DFT results

| compound | symmetry | method | isochoric heat capacity (50 K) [J/(mol K)] | isochoric heat capacity (100 K) [J/(mol K)] | isochoric heat capacity (200 K) [J/(mol K)] | isochoric heat capacity (298 K) [J/(mol K)] | isochoric heat capacity (600 K) [J/(mol K)] | isochoric heat capacity (1000 K) [J/(mol K)] | expt. |
|---|---|---|---|---|---|---|---|---|---|
| K3LiIrO4 | C2/c | r²SCAN | 52.2 | 105.3 | 157.5 | 184.5 | 212.4 | 219.6 | - |
| SnP2Se3S3 | R3 | r2SCAN+rVV10 | 63.9 | 121.5 | 175.5 | 197.1 | 216.9 | 221.4 | - |
| Ti2ScN2 | Immm | r²SCAN | 5.5 | 30.0 | 72.5 | 95.0 | 116.0 | 121.5 | - |
| CaCrO3 | Pnma | r2SCAN+U | 8.0 | 33.0 | 74.5 | 95.5 | 116.0 | 121.5 | - |
| SrGeO3 | C2/c | r²SCAN | 20.5 | 48.0 | 80.0 | 96.5 | 115.0 | 121.0 | - |
| NaCl-type GaN | - | r²SCAN | 4.2 | 16.0 | 31.8 | 39.4 | 46.8 | 48.8 | GaN (wurtzite, P63mc): heat capacity = 35.3 J/(mol K) (300 K) |
| HfMnO4 | P2/c | r2SCAN+U | 13.8 | 37.8 | 81.6 | 108.0 | 136.8 | 144.6 | - |
| LiCrP2O7 | P21 | r2SCAN+U | 16 | 57 | 128 | 173 | 234 | 257 | - |
| Y3RbF10 | Fm-3m | r²SCAN | 55 | 151 | 263 | 304 | 337 | 344 | - |
| Y2VO4(PO4) | I-4m2 | r²SCAN | 26 | 88 | 166 | 209 | 266 | 286 | - |
| Cu2SrS2 | Pnma | r²SCAN | 42.0 | 81.5 | 109.5 | 117.5 | 123.0 | 124.0 | - |
| half-Heusler RhHfSb | F-43m | r²SCAN | 21.9 | 50.7 | 67.2 | 71.4 | 73.8 | 74.4 | - |
| β-ThNa2F6 | - | r²SCAN | 44.1 | 106.2 | 174.6 | 198.9 | 217.8 | 222.3 | - |
| BiLu3O3 | C2/m | r²SCAN | 53.9 | 93.8 | 134.4 | 152.6 | 168.0 | 172.2 | - |
| ScBiF6 | R-3 | r²SCAN | 56.8 | 104.8 | 155.2 | 175.2 | 192.8 | 196.8 | - |
| Bi2InLiK2 | Ibam | r2SCAN+rVV10 | 76.8 | 117.0 | 139.2 | 144.6 | 148.2 | 149.4 | - |
| K2Ni(CO3)2·4H2O | P2_1/c | r2SCAN+U+rVV10 | 60 | 145 | 237 | 297 | 409 | 476 | - |
| Zn3Hf3C | Fd-3m | r²SCAN | 50.4 | 108.5 | 144.9 | 158.2 | 170.1 | 172.9 | - |
| fluorite CdF2 | Fm-3m | r²SCAN | 14.4 | 36.3 | 59.1 | 66.9 | 72.6 | 74.1 | heat capacity = 66.99 J/(mol K) (fluorite, 295 K) |
| SnHgTlKTe4 | I222 | r2SCAN+rVV10 | 124.8 | 172.0 | 191.2 | 196.0 | 198.4 | 199.2 | - |
| PtS2 | R-3m | r2SCAN+rVV10 | 11.7 | 30.3 | 56.1 | 65.1 | 72.3 | 73.8 | PtS2 (P-3m1): heat capacity = 65.9 J/(mol K) (298.15 K) |
| InGa2CrS6 | C2/c | r²SCAN | 54 | 123 | 197 | 223 | 242 | 247 | - |
| PdF2-type CoF2 | - | r2SCAN+U | 9.6 | 29.1 | 54.0 | 63.9 | 71.7 | 73.8 | CoF2 (P42/mnm): heat capacity = 68.79 J/(mol K) (298.15 K, evaluated compilation) |
| Sr2FeUO6 | P21/c | r2SCAN+U | 43 | 106 | 179 | 210 | 238 | 245 | - |